Simulation summary

compound  space group  method  remark  result  expt.
AgNi$_{2}$CoN  P4/mmm  DFT (r2SCAN)  -  ΔE$_{hull}$ 61 meV atom⁻¹; cohesive energy (E$_{coh}$) 4.29 eV per atom; ρ$_{calc}$ 8.94 g/cm³  -
Ga$_{2}$Ca$_{6}$Ge  Immm  DFT (r2SCAN)  -  ΔE$_{hull}$ 94 meV atom⁻¹; cohesive energy (E$_{coh}$) 2.87 eV per atom; ρ$_{calc}$ 2.80 g/cm³  -
CdHg$_{2}$GeF$_{6}$  C2/m  r2SCAN+rVV10  -  ΔE$_{hull}$ 81 meV atom⁻¹; cohesive energy (E$_{coh}$) 3.26 eV per atom; ρ$_{calc}$ 7.03 g/cm³; formation energy with SOC -2.028 eV per atom  -
LaKTeS  R3m  r2SCAN+rVV10  -  ΔE$_{hull}$ 27 meV atom⁻¹; cohesive energy (E$_{coh}$) 4.63 eV per atom; ρ$_{calc}$ 4.22 g/cm³; formation energy with SOC -1.945 eV per atom  -
C$_{15}$H$_{19}$BBr$_{2}$Fe  P$\bar{1}$  r2SCAN+rVV10  -  ΔE$_{hull}$ 105 meV atom⁻¹; cohesive energy (E$_{coh}$) 4.70 eV per atom; ρ$_{calc}$ 1.91 g/cm³  -
RhSrLiF$_{6}$  P312  DFT (r2SCAN)  -  ΔE$_{hull}$ 2 meV atom⁻¹; cohesive energy (E$_{coh}$) 4.51 eV per atom; ρ$_{calc}$ 4.16 g/cm³  -
PuCaNa$_{2}$F$_{8}$  I$\bar{4}$m2  DFT (r2SCAN)  -  ΔE$_{hull}$ 0.0 meV atom⁻¹; cohesive energy (E$_{coh}$) 4.94 eV per atom; ρ$_{calc}$ 4.99 g/cm³; formation energy with SOC -3.745 eV per atom  -
Be4WO7  F-43m  DFT (r2SCAN)  -  ΔE$_{hull}$ 36 meV atom⁻¹; cohesive energy (E$_{coh}$) 6.31 eV per atom; ρ$_{calc}$ 5.04 g/cm³; formation energy with SOC -2.716 eV per atom  -
HfNiAsO$_{6}$  P4$_{2}$nm  r2SCAN+U  -  ΔE$_{hull}$ 156 meV atom⁻¹; ρ$_{calc}$ 7.18 g/cm³; formation energy with SOC -2.015 eV per atom  -
Cd$_{3}$LaP$_{3}$  P6$_{3}$/mmc  DFT (r2SCAN)  -  ΔE$_{hull}$ 0.0 meV atom⁻¹; cohesive energy (E$_{coh}$) 3.15 eV per atom; ρ$_{calc}$ 5.53 g/cm³  -
TiLa$_{4}$O$_{4}$Se$_{4}$  C2/m  DFT (r2SCAN)  -  ΔE$_{hull}$ 17 meV atom⁻¹; cohesive energy (E$_{coh}$) 6.20 eV per atom; ρ$_{calc}$ 5.68 g/cm³  -
strontium tetrafluoroborate  C2/m  DFT (r2SCAN)  -  ΔE$_{hull}$ 11 meV atom⁻¹; cohesive energy (E$_{coh}$) 5.40 eV per atom; ρ$_{calc}$ 3.45 g/cm³  -
VTiLi$_{2}$O$_{4}$  P2/m  r2SCAN+U  -  ΔE$_{hull}$ 18 meV atom⁻¹; ρ$_{calc}$ 4.04 g/cm³  -
Ga$_{2}$SrBr$_{8}$  C2/m  r2SCAN+rVV10  -  ΔE$_{hull}$ 35 meV atom⁻¹; cohesive energy (E$_{coh}$) 3.12 eV per atom; ρ$_{calc}$ 3.88 g/cm³  -
Ba3MgTaNbO9  P3m1  DFT (r2SCAN)  -  ΔE$_{hull}$ 0.0 meV atom⁻¹; cohesive energy (E$_{coh}$) 6.45 eV per atom; ρ$_{calc}$ 6.89 g/cm³; formation energy with SOC -3.263 eV per atom  -
PaPbLi$_{2}$Br$_{8}$  P$\bar{1}$  r2SCAN+rVV10  -  ΔE$_{hull}$ 44 meV atom⁻¹; cohesive energy (E$_{coh}$) 3.60 eV per atom; ρ$_{calc}$ 4.73 g/cm³; formation energy with SOC -1.483 eV per atom  -
chalcopyrite CuGaS2  I-42d  DFT (r2SCAN)  -  ΔE$_{hull}$ 0.0 meV atom⁻¹; cohesive energy (E$_{coh}$) 3.87 eV per atom; ρ$_{calc}$ 4.41 g/cm³  density = 4.4 g/cm³ (gallite, calculated from crystal cell)
C$_{9}$H$_{10}$ClNO$_{5}$S  P$\bar{1}$  r2SCAN+rVV10  -  ΔE$_{hull}$ 357 meV atom⁻¹; cohesive energy (E$_{coh}$) 4.61 eV per atom; ρ$_{calc}$ 1.70 g/cm³  -
Gd$_{3}$LiSiS$_{7}$  P6$_{3}$  DFT (r2SCAN)  -  ΔE$_{hull}$ 0.0 meV atom⁻¹; cohesive energy (E$_{coh}$) 5.15 eV per atom; ρ$_{calc}$ 4.96 g/cm³  -
BaPd2Se4  P21/m  r2SCAN+rVV10  -  ΔE$_{hull}$ 0.0 meV atom⁻¹; cohesive energy (E$_{coh}$) 4.07 eV per atom; ρ$_{calc}$ 6.32 g/cm³  -
Cu$_{3}$Ag$_{2}$F$_{10}$  P1  r2SCAN+U  -  ΔE$_{hull}$ 87 meV atom⁻¹; ρ$_{calc}$ 5.14 g/cm³  -
Pu$_{2}$CeK$_{3}$Se$_{6}$  C2/m  r2SCAN+rVV10  -  ΔE$_{hull}$ 0.0 meV atom⁻¹; cohesive energy (E$_{coh}$) 4.46 eV per atom; ρ$_{calc}$ 5.55 g/cm³; formation energy with SOC -1.880 eV per atom  -
Ta2O5  C2/m  r2SCAN+rVV10  -  ΔE$_{hull}$ 34 meV atom⁻¹; cohesive energy (E$_{coh}$) 7.52 eV per atom; ρ$_{calc}$ 7.63 g/cm³; formation energy with SOC -3.093 eV per atom  Ta2O5 (phase not stated): formation enthalpy = -489 kcal/mol (298 K); Ta2O5 (rhombic): cohesive energy = 7.1745 eV per atom (0 K); Ta2O5 (β, orthorhombic): density = 8.18 g/cm³
cubic cesium lead iodide  -  r2SCAN+rVV10  -  ΔE$_{hull}$ 59 meV atom⁻¹; cohesive energy (E$_{coh}$) 2.79 eV per atom; ρ$_{calc}$ 4.86 g/cm³; formation energy with SOC -1.082 eV per atom  CsPbI3 (Pnma): formation enthalpy = -538.9 kJ/mol (solution calorimetry in DMSO)
C$_{16}$H$_{17}$BrN$_{2}$O$_{4}$  P$\bar{1}$  r2SCAN+rVV10  -  ΔE$_{hull}$ 257 meV atom⁻¹; cohesive energy (E$_{coh}$) 4.85 eV per atom; ρ$_{calc}$ 1.67 g/cm³  -
Na3Pm2BiTe6  C2/m  r2SCAN+rVV10  4f levels left out  ΔE$_{hull}$ 6 meV atom⁻¹; ρ$_{calc}$ 5.69 g/cm³; formation energy with SOC -1.232 eV per atom  -
AlHg$_{2}$KBr$_{4}$  P1  r2SCAN+rVV10  -  ΔE$_{hull}$ 111 meV atom⁻¹; cohesive energy (E$_{coh}$) 2.58 eV per atom; ρ$_{calc}$ 4.86 g/cm³; formation energy with SOC -1.047 eV per atom  -
CuBaAs$_{2}$O$_{7}$  P2$_{1}$/c  r2SCAN+U  -  ΔE$_{hull}$ 0.0 meV atom⁻¹; ρ$_{calc}$ 4.80 g/cm³  -
CuNa$_{5}$F$_{8}$  Cmmm  DFT (r2SCAN)  -  ΔE$_{hull}$ 31 meV atom⁻¹; cohesive energy (E$_{coh}$) 3.79 eV per atom; ρ$_{calc}$ 2.86 g/cm³  -
Ca4NpN4  C2/m  DFT (r2SCAN)  -  ΔE$_{hull}$ 24 meV atom⁻¹; cohesive energy (E$_{coh}$) 4.79 eV per atom; ρ$_{calc}$ 4.94 g/cm³; formation energy with SOC -1.273 eV per atom  -
lead thiosilicate  P2$_{1}$/c  DFT (r2SCAN)  -  ΔE$_{hull}$ 5 meV atom⁻¹; cohesive energy (E$_{coh}$) 3.91 eV per atom; ρ$_{calc}$ 5.24 g/cm³; formation energy with SOC -0.679 eV per atom  density = 5.51 g/cm³ (monoclinic, calculated from X-ray cell)
silver hexathiohypodiphosphate  P2$_{1}$/c  DFT (r2SCAN)  -  ΔE$_{hull}$ 0.0 meV atom⁻¹; cohesive energy (E$_{coh}$) 3.27 eV per atom; ρ$_{calc}$ 4.42 g/cm³  -